Simulation summary

ThHfTiO6 (space group No. 8)
functional: r²SCAN
crystal density: 7.45 g/cm³
crystal binding energy relative to isolated atoms: 7.51 eV atom⁻¹

Li2CdGeSe4 (space group No. 82)
functional: HSEsol
calculated smallest direct gap: 2.82 eV
crystal density: 4.41 g/cm³
energy above the lowest-energy combination of other phases: 5 meV atom⁻¹
observed: Li2CdGeSe4 (Pna21): band gap = 2.5 eV (powder, diffuse reflectance); Li2CdGeSe4 (orthorhombic): density = 4.357 g/cm³ (calculated from X-ray cell)

Na4IBr3 (space group Pm-3m)
functional: PET-OMAD-S (machine-learned potential)
cell volume per atom: 28.0 Å3/atom

antiperovskite Ni3CdN
functional: GGA-PBEsol
N(E) within ~0.2 eV of EF: 0.643 states/eV per atom
modulus of rigidity (Hill average): 77.14 GPa
Hill-averaged Young's modulus: 206.4 GPa
elastic stiffness constant C11: 338.6 GPa
elastic stiffness constant C12: 149.2 GPa
elastic stiffness constant C44: 67.22 GPa

Mg2(OH)3Cl (space group No. 166)
functional: GGA-PBE
net magnetic moment μ: 0.00 μB per atom

CsYCd8 (space group No. 12)
functional: GGA-PBE
crystal density: 5.641 g/cm³
avg. NN distance rNN: 3.028 angstrom
lattice parameter a: 14.37 angstrom
unit-cell edge length b: 4.971 angstrom
unit cell dimension c: 9.481 angstrom
β (conventional cell): 103.0 deg

CrNbF6 (space group No. 139)
functional: r²SCAN
crystal density: 3.14 g/cm³
energy above the lowest-energy combination of other phases: 69 meV atom⁻¹
crystal binding energy relative to isolated atoms: 4.94 eV atom⁻¹

LiYSbH (space group P-6m2)
functional: GGA-PBE
crystal density: 5.33 g/cm³
energy above the lowest-energy combination of other phases: 43 meV atom⁻¹
crystal binding energy relative to isolated atoms: 3.47 eV atom⁻¹

Ca3La2Ge3O12 (space group No. 230)
functional: r²SCAN
cell volume per atom: 14.1 Å3/atom

K2MnCl6 (potassium hexachloromanganate(IV)) (space group No. 225)
functional: r2SCAN+rVV10
heat of formation: -1.79 eV atom⁻¹

Ru4Os2Cu3 (space group P-3m1)
functional: GGA-PBE
bulk modulus B0: 243 GPa

CaCoO2 (space group No. 227)
functional: r²SCAN
cell volume per atom: 11.4 Å3/atom

Eu3SiO5 (space group No. 130)
functional: r²SCAN
maximum local moment m_max: 6.73 μB
saturation magnetization: 1.92 T
energy gain of the FM state over the most stable alternative spin configuration: 8 meV per magnetic atom
observed: saturation moment per atom = 2.23 μB (0 K)

ordered Ta0.5Nb0.5N (space group No. 164)
functional: GGA-PBEsol
elastic stiffness constant C33: 664.0 GPa
elastic stiffness constant C44: 221.0 GPa
Poisson's ratio from the Hill-averaged bulk and shear moduli: 0.243
isotropic aggregate VP: 7.327 km s⁻¹
transverse acoustic velocity vT in polycrystalline form: 4.269 km s⁻¹
θD from the mean sound velocity: 645.2 K

ordered AlAs0.25P0.75 (space group No. 215)
functional: PBE0
calculated band-gap energy: 2.67 eV

Tb2Pd4AsP3 (space group P4mm)
functional: r²SCAN
remark: 4f levels left out
calculated band-gap energy: 0.00 eV

GeSi5C6 (space group No. 157), ε_biax = -0.5% in the (10-10) plane
functional: LDA
directionally averaged hole effective mass (harmonic mean): 0.720 m_0
total energy per atom referenced to zero strain: 0.921 meV atom⁻¹
mean in-plane stress (negative in compression): -2.884 GPa

BP3N6 (space group No. 4)
functional: r²SCAN
crystal density: 3.46 g/cm³
energy above the lowest-energy combination of other phases: 211 meV atom⁻¹
crystal binding energy relative to isolated atoms: 4.91 eV atom⁻¹

hcp zinc metal (space group No. 194)
functional: GGA-PBEsol
crystal density: 7.562 g/cm³
avg. NN distance rNN: 2.582 angstrom
lattice parameter a: 2.582 angstrom
unit cell dimension c: 4.974 angstrom
average Zn-site bond length (12 nearest neighbors): 2.741 angstrom
observed: density = 7.1 g/cm³ (hcp, 298 K), a = 2.665, c = 4.947 Å (293 K)

hcp Y (space group P63/mmc)
functional: r²SCAN
minimum optical phonon frequency ω_min at the Γ point (imaginary modes negative): 86.47 cm-1
ab-plane electron-phonon resistivity at room temperature: 90.36 μΩ cm
c-axis ρe-ph at room temperature: 37.06 μΩ cm
electron-phonon coupling parameter: 0.715
mean free path of electrons at room temperature: 1.965 nm
observed: resistivity = 71.6 μΩ cm (single crystal, in the basal plane), resistivity = 34.6 μΩ cm (hcp, along c, 300 K), electron–phonon coupling constant = 0.3 (α)

Bi2S3 (bismuth sulphide) (space group No. 166)
functional: HSE
calculated smallest direct gap: 1.29 eV
observed: Bi2S3 (Pnma): smallest direct gap = 1.7 eV (electrodeposited film)

MgAlBO4 (space group No. 62)
functional: HSE
calculated smallest direct gap: 8.44 eV

YMnCo4 (space group P-6m2)
functional: r²SCAN
net magnetic moment μ: 1.59 μB per atom

alpha-indium(III) iodate, (10-10) face
functional: HSE06, with the vacuum from r2SCAN+rVV10
surface IP (HSE06): 8.44 eV
HSE06 electron affinity of the most stable surface: 3.39 eV